Calculated properties

Y2NiRhB2N2 (P-4m2) was studied in DFT (r2SCAN), where its elastic tensor component C11 equals 288 GPa, its elastic tensor component C12 equals 151 GPa, its elastic tensor component C13 equals 136 GPa, its elastic tensor component C33 equals 383 GPa, its elastic tensor component C44 equals 107 GPa and its elastic tensor component C66 equals 148 GPa.

o-SiP was studied in HSE06 + spin-orbit coupling, where its intrinsic thermopower at 900 K with a scattering rate proportional to the density of states equals -440 μV K⁻¹.

Within MACE-MPA-0 (machine-learned potential), Ti₃Mo₄ (I4/mmm) (remark: without LO-TO splitting) is found to have an ω_max(Γ) of 241 1/cm.

Within r²SCAN+rVV10 with HSE06 band edges, N on the P site (N(P)) in SrPTe₃ (P2₁/c) (at the allowed chemical potentials that minimize its formation energy) is found to have a formation energy (charge +2, Fermi level at VBM) of 2.29 eV, a formation energy (charge +1, Fermi level at VBM) of 2.46 eV, a formation energy (charge 0, Fermi level at VBM) of 2.84 eV, a formation energy (charge -1, Fermi level at VBM) of 4.16 eV and a formation energy (charge -2, Fermi level at VBM) of 5.59 eV.

Pt₄Cu₃Sn (I4/mmm) was studied in DFT (r2SCAN), where its compression modulus equals 207 GPa.

Within DFT (r2SCAN), Heusler-type Mn₃Si(100) surface is found to have a surface energy γ of 1.7 J/m2.

Within r²SCAN+rVV10, Os(0001)/Sn-terminated CaSnO₃(010) (remark: this method failed a lab check: a work of adhesion's change between two substrates) is found to have a work of separation of 2.46 J/m2, a min(W_sep, 2γ_metal) of 2.46 J/m2 and a contact angle of 109 degrees.

Within DFT (PBEsol), Pd on the Ti site (Pd(Ti)) in antiferrodistortive SrTiO₃ (on 1 of 8 sublattice sites) is found to have a substitution energy of 8.5 eV.

Fe₂Co₂Al (R3̄m) was studied in DFT (r2SCAN), where its shear modulus μ equals 106 GPa and its Young modulus equals 267 GPa.

Within hybrid DFT (HSE06), CsIBr₂(101̄0) surface (R3̄m) (slab thickness = 14.8 Å) is found to have a surface EA of 3.6 eV.

C₅H₆IN₃O₂ (P2₁2₁2₁) (under 2 GPa pressure) was studied in HSE06+D3(BJ), where its atomic volume equals 11 A^3/atom. When C5H6IN3O2 (P212121) at ambient pressure is measured, the volume is 12.28 Å³/atom (173 K, diffraction).

Within hybrid DFT (HSE06), Na₂ZrGeO₅ (P2₁/c) is found to have a calculated direct gap E_g^dir of 5.22 eV and a calculated band gap with SOC of 5.22 eV.

Within r²SCAN+U shifted to the HSE06 gap, Sr4MnTaO8 (Cmmm) is found to have an a-axis refractive index at 589 nm of 2.00, a n_b(589 nm) of 2.03 and a n (E ∥ c, λ = 589 nm) of 2.00.

ordered GeS₀.₅Se₁.₅ (P1̄) was studied in vdW-DF2, where its DOS within ~0.4 eV of E_F equals 0.378 states/eV per atom.

BaInGa₂Ge (Imm2) was studied in DFT (r2SCAN), where its N(E_F) equals 0.23 per eV per atom.

CsCu₃MnSe₄ (P2₁/m) was studied in DFT (r2SCAN), where its magnetization equals 0.16 T and its spin polarization at E_F equals 95 %.